[r2SCAN meta-GGA] In20Ni11Tb4 [C2/m]: distance to the convex hull = 11 meV/atom, Fermi-level density of states = 0.38 per eV per atom, bare electronic specific heat coefficient γ = 31.2 mJ/(mol K²), crystal density = 9.02 g/cm^3
[PBEsol+DMFT] NbSi2Zr2 [P4/mbm], uniaxial strain ε = -3.6% along [110]: Sommerfeld parameter γ = 4.950 mJ/(mol K²)
[PET-OMAD-S (machine-learned potential)] ordered AlAs0.5Sb0.5 [P3m1]: lowest ω_opt(Γ) (< 0 if imaginary) = 55.97 1/cm, mean linear thermal expansivity at room temperature = 3.949 ppm/°C, α⊥c(300 K) = 7.094 ppm/°C, linear thermal expansivity along c at room temperature = -2.340 ppm/°C, macroscopic Grüneisen parameter at room temperature = 0.468, Cp(300 K) = 45.16 J/(mol K)
[r2SCAN meta-GGA] In2IrLa [Cmcm]: distance to the convex hull = 0.0 meV/atom, cohesive energy per atom = 4.66 eV per atom, Fermi-level density of states = 0.46 per eV per atom, bare electronic specific heat coefficient γ = 4.32 mJ/(mol K²), crystal density = 9.96 g/cm^3, E_form (SOC) = -0.694 eV per atom
[r2SCAN meta-GGA] BaGeO8V2 [P-3]: Cv(50 K) = 42 J/(mol K), Cv(100 K) = 98 J/(mol K), Cv(200 K) = 175 J/(mol K), Cv(298 K) = 217 J/(mol K), Cv(600 K) = 270 J/(mol K), Cv(1000 K) = 288 J/(mol K)
[PBEsol+DMFT] InLa2Rh2(100) slab [P4/mbm], d_slab = 3.8 Å: Sommerfeld parameter γ = 7.130 mJ/(mol K²)
[r2SCAN meta-GGA] Bi5Cu4S10 [C2/m]: distance to the convex hull = 7 meV/atom, cohesive energy per atom = 3.34 eV per atom, Fermi-level density of states = 0.38 per eV per atom, bare electronic specific heat coefficient γ = 16.9 mJ/(mol K²), crystal density = 6.43 g/cm^3, E_form (SOC) = -0.291 eV per atom [measured: density = 6.39 g/cm³ (single crystal, X-ray density, X-ray diffraction)]
[r2SCAN meta-GGA] ilmenite-type magnesium titanium trioxide (MgTiO3): equilibrium volume at room temperature = 10.36 Å³/atom, density ρ at room temperature = 3.85 g/cm^3, static bulk modulus = 177 GPa, modulus of hydrostatic compression at a temperature of 0 K = 171 GPa, modulus of hydrostatic compression at a temperature of 300 K = 168 GPa, isobaric heat capacity at room temperature = 92.5 J/(mol K) [measured: volume = 10.25 Å³/atom (diffraction), density = 3.91 g/cm³ (298 K), bulk modulus = 161 GPa (single crystal, high-pressure single-crystal X-ray diffraction), heat capacity = 91.19 J/(mol K) (298 K)]
[r2SCAN meta-GGA] Ti3NbN4 [Pm-3m]: distance to the convex hull = 61 meV/atom, cohesive energy per atom = 6.69 eV per atom, Fermi-level density of states = 0.43 per eV per atom, bare electronic specific heat coefficient γ = 8.08 mJ/(mol K²), crystal density = 6.17 g/cm^3
[PBEsol+DMFT] Mo4NbTa2W2 [C2/m]: Sommerfeld parameter γ = 9.999 mJ/(mol K²)
[r²SCAN+U] palladium cobalt oxide delafossite (CoPdO2): equilibrium volume at room temperature = 10.36 Å³/atom, density ρ at room temperature = 7.91 g/cm^3, static bulk modulus = 220 GPa, modulus of hydrostatic compression at a temperature of 0 K = 213 GPa, modulus of hydrostatic compression at a temperature of 300 K = 211 GPa, isobaric heat capacity at room temperature = 70.8 J/(mol K) [measured: bulk modulus = 224 GPa (delafossite, 3rd-order Birch-Murnaghan fit, high-pressure XRD)]
[PBEsol+DMFT] Co2Fe [C2/c]: Sommerfeld parameter γ = 33.15 mJ/(mol K²)
[r2SCAN meta-GGA] Cr3Sc2Si4 [P41212]: distance to the convex hull = 0.0 meV/atom, cohesive energy per atom = 4.66 eV per atom, Fermi-level density of states = 0.20 per eV per atom, bare electronic specific heat coefficient γ = 4.14 mJ/(mol K²), crystal density = 4.56 g/cm^3
[r2SCAN meta-GGA] Na3CeSn2S6 [C2/m]: distance to the convex hull = 69 meV/atom, cohesive energy per atom = 3.85 eV per atom, Fermi-level density of states = 0.43 per eV per atom, bare electronic specific heat coefficient γ = 12.1 mJ/(mol K²), crystal density = 3.81 g/cm^3, E_form (SOC) = -1.224 eV per atom
[r2SCAN meta-GGA] NiRhScSi3 [I4/mmm]: distance to the convex hull = 11 meV/atom, cohesive energy per atom = 5.48 eV per atom, Fermi-level density of states = 0.34 per eV per atom, bare electronic specific heat coefficient γ = 4.74 mJ/(mol K²), crystal density = 5.42 g/cm^3
[r2SCAN meta-GGA] RhSc4Zr [P4/mmm]: distance to the convex hull = 80 meV/atom, cohesive energy per atom = 4.85 eV per atom, Fermi-level density of states = 0.99 per eV per atom, bare electronic specific heat coefficient γ = 13.98 mJ/(mol K²), crystal density = 4.74 g/cm^3